With r²SCAN+U, we obtain for TiCuO3 (#1) a volume of 10.2 Å³ per atom.
Calculations on VCoS2 (#62) with r²SCAN yield a volume of 15.4 Å³ per atom.
With r²SCAN, we obtain for NbMg3N3F (#160) a volume of 11.0 Å³ per atom.
With GGA-PBEsol, we obtain for K2TaAlO6 (Fm-3m) (-4.5% uniaxial strain along [001]) a volume of 11.6 Å³ per atom.
With r²SCAN, we obtain for Sc6GeS3 (#11) a volume of 19.8 Å³ per atom.
Calculations on CdSr2Ge2OS6 (#113) with GGA-PBE yield a volume of 24.9 Å³ per atom.
Calculations on zinc-blende SrO (F-43m) with vdW-DF2 yield a volume of 23.2 Å³ per atom. Measurements on SrO (Fm-3m) find a volume of 17.19 Å³/atom (298 K, diffraction).
With GGA-PBEsol, we obtain for Ga2PdPtZr2 (#187) a volume of 16.6 Å³ per atom.
With r²SCAN, we obtain for Mo2Er2C3 (#12) a volume of 14.4 Å³ per atom. Measurements on it find a volume of 14.35 Å³/atom (diffraction).
Calculations on Sn3AgTi5 (#193) with r²SCAN yield a volume of 18.5 Å³ per atom.
Calculations on MnSnSb2O8 (Cmmm) with r²SCAN+U yield a volume of 11.9 Å³ per atom.
With LDA, we obtain for Pd2Te (#194) a volume of 18.4 Å³ per atom.
Calculations on GeSiC (#164) with MS1 yield a volume of 14.8 Å³ per atom.
With r²SCAN+rVV10, we obtain for MgSb4Te4 (#164) a volume of 31.1 Å³ per atom.
With HSE06+D3, we obtain for NOClF4 (I4cm) (at 3 GPa) a volume of 12.9 Å³ per atom.
With HSE, we obtain for AlB2-type CaSi2 (P = 5 GPa) a volume of 18.9 Å³ per atom. In the lab, CaSi2 (P-3m1) at ambient pressure shows a volume of 22.25 Å³/atom (diffraction).
With r²SCAN, we obtain for CoZr2Si2 (#12) a volume of 16.0 Å³ per atom.
With GGA-PBEsol, we obtain for CrLi2Br4 (#12) a volume of 22.7 Å³ per atom.
Calculations on RhBi4Ge5O18 (#6) with r²SCAN yield a volume of 14.9 Å³ per atom.
Calculations on TlCu2S2 (I4/mmm) with r²SCAN+rVV10 yield a volume of 18.7 Å³ per atom. Experiment gives it a volume of 19.09 Å³/atom (diffraction).
Calculations on MgBa2 (#62) with r²SCAN yield a volume of 49.1 Å³ per atom.
With MACE-MPA-0 (machine-learned potential), we obtain for MoNb4 (#87) a volume of 17.6 Å³ per atom.
With r²SCAN+rVV10, we obtain for AuICl2 (Pnma) a volume of 29.8 Å³ per atom.
Calculations on AuP3 (Pmmn) with r²SCAN yield a volume of 19.4 Å³ per atom.